Calculated properties

| crystal | symmetry | case | method | result | experimental value |
|---|---|---|---|---|---|
| C7H5LaO7S | P-1 | (010) surface, ending in O over 2 H, from the bulk band edges | HSE06 | surface EA 2.93 eV | - |
| MgPb4S4Se (100) surface | No. 44 | 4.1-Å-thick slab | r2SCAN | surface EA 2.81 eV | - |
| ZnGeAsP | Cc | (010) surface, ending in ZnGeAsP over ZnGeAsP, from the bulk band edges | r2SCAN | surface EA 4.05 eV | - |
| ZrGe2O6 | C2/c | (110) surface, ending in O over O and Zr, from the bulk band edges | HSE06 | surface EA 2.33 eV | - |
| Lu2O3 (10-11) surface | No. 167 | 9.2-Å-thick slab | HSE03 | surface EA 1.97 eV | Lu2O3 (Ia-3): surface electron affinity = 2 eV |
| O6P2Sn (110) surface | No. 14 | outermost layer O, subsurface O, P, 3 O, PO, SnO, PO and P, from the bulk band edges | HSE06 | surface EA 2.53 eV | - |
| PbCdSTe | R3m | (11-20) surface, 4.2 Å film | PBEsol | surface EA 3.52 eV | - |
| 10H-CSi (10-10) surface | No. 156 | outermost layer CSi (out of Si3C3), subsurface Si3C3, from the bulk band edges | HSE06 | surface EA 3.31 eV | CSi (4H, P63mc): surface electron affinity = 3.8 eV (approximate value) |
| Cu2Mg2Sb4Sr3 (10-10) surface | No. 164 | outermost layer half a layer of Sr, subsurface MgCuSb2, from the bulk band edges | HSE06 | surface EA 1.62 eV | - |
| kesterite-type Cu2GeSe4Zn (110) surface | - | outermost layer CuGeSe2, subsurface CuZnSe2, from the bulk band edges | HSE06 | surface EA 4.28 eV | - |
| CdMg2S5Zn2 (100) surface | No. 119 | 3.9-Å-thick slab | HSEsol | surface EA 3.12 eV | - |
| AgBSe2 (01-1) surface | No. 2 | outermost layer Se, subsurface B and Ag, from the bulk band edges | HSE06 | surface EA 4.28 eV | - |
| AgF6Ru (10-14) surface | No. 148 | outermost layer F, subsurface F, from the bulk band edges | HSE06 | surface EA 6.70 eV | - |
| Ba2O3Zn (10-1) surface | No. 15 | outermost layer BaZn, subsurface BaO2, from the bulk band edges | HSE06 | surface EA -0.21 eV | - |
| CdI6Sn2 | No. 12 | two-dimensional crystal, 2-layer stack | PBEsol+D3 | surface EA 3.99 eV | - |
| Zn2GeAs4 | Pnma | (101) surface, ending in Zn2As over As, from the bulk band edges | HSE06 | surface EA 3.79 eV | - |
| CLiNS (010) surface | No. 62 | 3.6-Å-thick slab | PBEsol | surface EA 2.02 eV | - |
| O7SrV3 (101) surface | No. 59 | outermost layer O (out of VO), subsurface 2 O, Sr, V (out of VO) and 2 O, from the bulk band edges | r2SCAN+U | surface EA 3.22 eV | - |
| Cu2O5Sc2 (001) surface | No. 33 | outermost layer half a layer of O, subsurface Cu, from the bulk band edges | r2SCAN | surface EA 4.70 eV | - |
| Fe4P12U (310) surface | No. 204 | outermost layer 2 P, subsurface U (out of UFe2), P, 2 P and 2 Fe, from the bulk band edges | r2SCAN | surface EA 4.25 eV | - |
| Se2Zr | No. 187 | two-dimensional crystal, 1 ML | LDA | surface EA 5.83 eV | Se2Zr (P-3m1): surface electron affinity = 5.02 eV ((001) face, photoemission threshold minus known band gap) |
| chalcopyrite AlCuS2 (110) surface | No. 122 | outermost layer AlCuS2, subsurface AlCuS2, from the bulk band edges | HSE06 | surface EA 3.19 eV | - |
| ordered Hf0.75Ti0.25S2 | - | two-dimensional crystal | HISS | EA 5.29 eV | - |
| GaSb (110) surface | - | outermost layer GaSb, subsurface GaSb, from the bulk band edges | r2SCAN+rVV10 | surface EA 4.14 eV | surface electron affinity = 4.06 eV (single crystal, (110) face, photoelectric threshold minus gap) |